Simulation summary

We ran DFT (r2SCAN) on AlBa$_{3}$N$_{3}$ [P6$_{3}$/m, hexagonal] (elements: metals) and found that its energy of the cheapest swap of two unlike atoms is 3.28 eV. When Ga$_{2}$Li$_{5}$C$_{12}$ [P-3m1, trigonal] is calculated with r²SCAN+rVV10, the formation energy is -0.09 eV per atom. We ran r²SCAN+rVV10 on In4GaBi3 [C2/m] and found that its interband ε2 (3 eV) is 7.3 and its interband ε2 (5 eV) is 2.9. When ZrRuFeSi [F-43m] is calculated with AM05, the lowest optical phonon at the zone centre (negative if imaginary) is 240.3 cm⁻¹. We ran DFT (r2SCAN) on the (110) face of CuAgY [I4mm, tetragonal] (slab thickness = 7.5 Å) and found that its work function is 3.50 eV. We ran DFT (r2SCAN) on Y5Rh6In [Immm] and found that its volume is 19.3 Å³ per atom. When MnBaGe [P4/nmm, tetragonal] is calculated with DFT (r2SCAN), the mean phonon frequency (Ba) is 83 cm-1, the mean phonon frequency (Mn) is 150 cm-1 and the mean phonon frequency (Ge) is 137 cm-1. When Ba2Zn2As2O [P63/mmc] is calculated with DFT (r2SCAN), the quadrupole coupling size (As) is 110 MHz, the highest NQR line (As) is 55.0 MHz, the field gradient Vzz (O) is 10.6 ×10²¹ V/m², the field gradient's asymmetry (O) is 0.00, the quadrupole coupling size (O) is 6.58 MHz and the highest NQR line (O) is 1.97 MHz. We ran r²SCAN+SOC on holes in C$_{8}$H$_{6}$Br$_{2}$HgN$_{4}$ [P2$_{1}$/c, monoclinic] and found that its highest power factor over relaxation time (300 K) is 11 ×10¹⁰ W/(m K² s), its highest power factor over relaxation time (600 K) is 23 ×10¹⁰ W/(m K² s) and its highest power factor over relaxation time (900 K) is 27 ×10¹⁰ W/(m K² s). We ran r²SCAN with HSE06 band edges on a Mg substitutional on Ca in CaP$_{2}$O$_{6}$ [Cc, monoclinic] (4a (-0.0, 0.43, 0.51), allowed μ$_{i}$ giving the lowest defect ΔH$_{f}$) and found that its formation energy with Fermi level at valence band top (charge 0) is 0.81 eV and its formation energy with Fermi level at valence band top (charge -2) is 13.16 eV. We ran r²SCAN+rVV10 shifted to the HSE06 gap on GaBa$_{2}$SiP [P2$_{1}$/m, monoclinic] and found that its calculated onset above band gap is 0.38 eV, its onset of direct absorption at 10 per μm is 0.99 eV, its direct absorption at 589 nm is 26 per μm and its efficiency of an ideal solar cell 0.5 μm thick by direct absorption is 7.8 %. We ran DFT (r2SCAN) on TlBi2O4Cl [P4/mmm] and found that its field gradient Vzz (Tl) is -4.42 ×10²¹ V/m², its field gradient's asymmetry (Tl) is 0.00, its field gradient Vzz (Bi) is -25.3 ×10²¹ V/m², its field gradient's asymmetry (Bi) is 0.00, its quadrupole coupling size (Bi) is 258 MHz and its highest NQR line (Bi) is 43.0 MHz. We ran DFT-PBEsol on a neutral B interstitial in PtPd8 [I4/mmm] (27-atom cell, Pd-rich) and found that its formation energy is -0.95 eV. When HfGa$_{5}$La$_{5}$SrO$_{18}$ [P3, trigonal] is calculated with DFT (r2SCAN), the electronic permittivity by r2SCAN is 4.54. We ran hybrid DFT (HSE06) on delafossite CrCuO$_{2}$ and found that its spin moment of Cr is 2.46 μB. Experimentally, it has an ordered moment of 2.8 μB (single crystal, for Cr, 5 K, neutron diffraction). When ZnS [P3m1, trigonal] (temperature: 600 K) is calculated with DFT (r2SCAN), the cubic forces at classical thermal displacements percent of harmonic is 28, the four phonon percent of heat carrying phonons scattering is 30 and the tunnelling percent of conductivity is 4.